First-principles data

SevenNet-0 (machine-learned potential) predicts that Ni7Pb [P-6m2] (remark: without LO-TO splitting) has a highest optical phonon frequency at Γ of 257 1/cm.
r²SCAN gives NdEr3S6 [P21/m] (remark: without LO-TO splitting) a highest optical phonon frequency at Γ of 349 1/cm.
SevenNet-l3i5 (machine-learned potential) gives TaIrGe [F-43m] (remark: without LO-TO splitting) a highest optical phonon frequency at Γ of 175 1/cm.
PBEsol gives Ga3AgP2Se2 [P-4m2, #115] (remark: without LO-TO splitting) a highest optical phonon frequency at Γ of 363 1/cm.
r²SCAN gives Pb3MgPtTe5 [R3m] (remark: without LO-TO splitting) a highest optical phonon frequency at Γ of 207 1/cm.
In experiments on Te (P3121), the highest zone-centre phonon is 142 cm⁻¹ (Raman). LDA predicts that Te [P3121] (remark: doubtful: it relaxed to a cell whose proportions differ from the given one's by over 8%; without LO-TO splitting) has a highest optical phonon frequency at Γ of 126 1/cm.
Experimentally, TiPbO3 (tetragonal perovskite, P4mm) has a highest zone-centre phonon of 626.8 cm⁻¹ (ceramic, 300 K, unpolarised Raman). r²SCAN predicts that TiPbO3 [Imma, #74] (remark: has imaginary modes; without LO-TO splitting) has a highest optical phonon frequency at Γ of 800 1/cm.
PBEsol predicts that SnIrCoMg [F-43m, #216] (remark: without LO-TO splitting) has a highest optical phonon frequency at Γ of 307 1/cm.
r2SCAN+U predicts that Cr2Mg2O7 [P-1, #2] (remark: without LO-TO splitting) has a highest optical phonon frequency at Γ of 1046 1/cm.
HSE06 gives Hf2RuCu [Fm-3m] (-0.8% uniaxial strain along [110]) (remark: without LO-TO splitting) a highest optical phonon frequency at Γ of 166 1/cm.
r2SCAN+rVV10 predicts that ordered SrSe0.25S0.75 [C2/m, #12] (remark: without LO-TO splitting) has a highest optical phonon frequency at Γ of 237 1/cm.
r²SCAN predicts that Al2Ga2BAs5 [R3m, #160] (remark: without LO-TO splitting) has a highest optical phonon frequency at Γ of 641 1/cm.
r²SCAN predicts that CuGe2P3 [Cc, #9] (remark: without LO-TO splitting) has a highest optical phonon frequency at Γ of 398 1/cm.
r2SCAN+U gives FeTiF6 [P-1] (remark: without LO-TO splitting) a highest optical phonon frequency at Γ of 633 1/cm.
PET-OMat-S (machine-learned potential) predicts that CaIr2SiGe [I4mm] (-1% biaxial strain in the (100) plane) (remark: without LO-TO splitting) has a highest optical phonon frequency at Γ of 410 1/cm.
r²SCAN predicts that chalcopyrite Ga0.5Al0.5As [I-42d, #122] (remark: without LO-TO splitting) has a highest optical phonon frequency at Γ of 366 1/cm.
r²SCAN gives InAl5As3P3 [P3m1] (remark: without LO-TO splitting) a highest optical phonon frequency at Γ of 463 1/cm.
PET-OMat-S+D3(BJ) (machine-learned potential) gives ordered AlAs0.8Sb0.2 [I-4m2, #119] (remark: without LO-TO splitting) a highest optical phonon frequency at Γ of 385 1/cm.
LDA+U gives Lu3O8 [P-62m, #189] (remark: without LO-TO splitting) a highest optical phonon frequency at Γ of 525 1/cm.
r²SCAN gives Ba7HfB6O18 [R-3, #148] (remark: without LO-TO splitting) a highest optical phonon frequency at Γ of 1318 1/cm.
r²SCAN gives Ta2ZrTiSi2 [I4mm, #107] (remark: without LO-TO splitting) a highest optical phonon frequency at Γ of 392 1/cm.
r²SCAN gives CoP3 skutterudite (remark: without LO-TO splitting) a highest optical phonon frequency at Γ of 487 1/cm.
In experiments on C (Fd-3m), the highest zone-centre phonon is 1332 cm⁻¹ (diamond, single crystal, Raman). r2SCAN0 predicts that cubic diamond (C) (remark: without LO-TO splitting) has a highest optical phonon frequency at Γ of 1390 1/cm.
EAM (force field) gives Al5PtTi4 [P4/mmm, #123] (remark: doubtful: it relaxed to a cell whose proportions differ from the given one's by over 8%; without LO-TO splitting) a highest optical phonon frequency at Γ of 289 1/cm.
PBEsol predicts that MgScNO [Pbcm] (remark: without LO-TO splitting) has a highest optical phonon frequency at Γ of 627 1/cm.
r²SCAN predicts that Y3Ge5 [Fdd2] (remark: without LO-TO splitting) has a highest optical phonon frequency at Γ of 222 1/cm.
r²SCAN predicts that La4N2S3 [C2/c] (+3% uniaxial strain along [010], other dimensions held) (remark: without LO-TO splitting) has a highest optical phonon frequency at Γ of 524 1/cm.
Measurements on V2O5 (Pmmn) find a highest zone-centre phonon of 996 cm⁻¹ (layered V2O5 (PDF 41-1426), powder, operando Raman spectroscopy). r²SCAN predicts that orthorhombic V2O5 [Pmmn, #59] (remark: without LO-TO splitting) has a highest optical phonon frequency at Γ of 1054 1/cm.
r²SCAN gives VNb3S6 [P6_322, #182] (remark: without LO-TO splitting) a highest optical phonon frequency at Γ of 420 1/cm.
r²SCAN gives MnCaOS [Cmc2_1, #36] (remark: without LO-TO splitting) a highest optical phonon frequency at Γ of 543 1/cm.
PBEsol gives Pd4TiMg [Cmmm, #65] (remark: without LO-TO splitting) a highest optical phonon frequency at Γ of 332 1/cm.
r²SCAN gives SnTa2MoSe3S3 [P-1] (remark: without LO-TO splitting) a highest optical phonon frequency at Γ of 383 1/cm.